Computed values

| Formula | Space group | System | Method | Result | experiment |
|---|---|---|---|---|---|
| CuSiO3 | Pmma | - | r²SCAN+U+rVV10 | altermagnetic (AM) stabilisation energy ΔE = min(E_non-AM) − min(EAM) -0.4 meV per magnetic atom | - |
| KHTeOF4 | P21 | - | DFT-r2SCAN | volume per atom 15.4 Å^3/atom | - |
| SrMg4Pt2 | P42/mnm | - | DFT-r2SCAN | unscreened plasma energy of the conduction electrons 4.82 eV; minimum unscreened plasma energy over polarizations 4.61 eV; first (lowest) plasmon energy 6.90 eV; plasmonic FOM (−Re ε/Im ε) at 633 nm 0.78; αs (opaque sample) 32 %; luminous transmittance of a 10 nm thick film 31 % | - |
| Mg3AsP | P3m1 | - | HSE06 with spin-orbit coupling | computed energy gap 1.68 eV | - |
| CoRuAlSi | Pmmm | - | DFT-r2SCAN | average interband contribution to Im(ε) in the 800–2500 nm range 21 | - |
| Ba2YNbO6 | Pn-3 | - | DFT-r2SCAN | energy above the convex hull 0.0 meV per atom; energy of cohesion 6.56 eV per atom; mass density 6.06 g/cm³ | Ba2YNbO6 (Fm-3m): density 6.11 g/cm³ |
| alpha-Na2B4O7 | P-1 | - | vdW-DF3-opt2 | volume per atom 11.2 Å^3/atom | volume 11.34 Å³/atom (298 K, diffraction) |
| OsAs4 | C2221 | - | DFT-r2SCAN | minimum optical phonon frequency ω_min at the Γ point (imaginary modes negative) 98.34 cm-1 | - |
| Zn(HSeO3)2·2H2O | P21/c | - | r²SCAN+rVV10 | electric field gradient Vzz at Zn 1.88 ×10²¹ V/m²; asymmetry parameter η of the Zn EFG tensor 0.62; modulus of the zinc nuclear quadrupole coupling e²Qq/h 5.54 MHz; highest-frequency Zn NQR line 1.56 MHz; electric field gradient Vzz at Se -37.0 ×10²¹ V/m²; asymmetry parameter η of the Se EFG tensor 0.35 | - |
| Au2InSb | P-6m2 | - | DFT-r2SCAN | PDOS(EF) of gold 5d orbitals per eV per atom of Au 0.096; PDOS(EF) of indium 5s orbitals per eV per atom of In 0.19; PDOS(EF) of indium 5p orbitals per eV per atom of In 0.22; PDOS(EF) of antimony 5s orbitals per eV per atom of Sb 0.039; PDOS(EF) of antimony 5p orbitals per eV per atom of Sb 0.51 | - |
| scandium vanadate (101) on gallium phosphide (110) | - | - | r²SCAN+rVV10 with HSE06 band edges | hole barrier from ScVO4 into GaP -2.72 eV; electron barrier from GaP into ScVO4 -0.79 eV | - |
| C6H11N9O10 | P21 | - | r²SCAN with spin–orbit coupling | r2SCAN Eg w/ SOC 2.54 eV | - |
| MgSnAsP | Cc | electrons | r²SCAN with spin–orbit coupling | maximum PF/τ at room temperature with a Seebeck coefficient of at least 100 μV/K in magnitude 1.4 ×10¹⁰ W/(m K² s) | - |
| Rb2TlFeO4 | I-4 | - | r²SCAN+U | energy above the convex hull 54 meV per atom; mass density 5.54 g/cm³; formation energy with SOC -1.428 eV per atom | - |
| Sr2YCu2GaO7 | Ima2 | at 300 K | DFT-r2SCAN | κL,a 2.0 W/(m·K); lattice thermal conductivity along the b axis 3.2 W/(m·K); κph ∥ c 3.8 W/(m·K) | - |
| Zr3MnAl3Si2 | P-62m | - | DFT-HSE06 | computed energy gap 0.00 eV | - |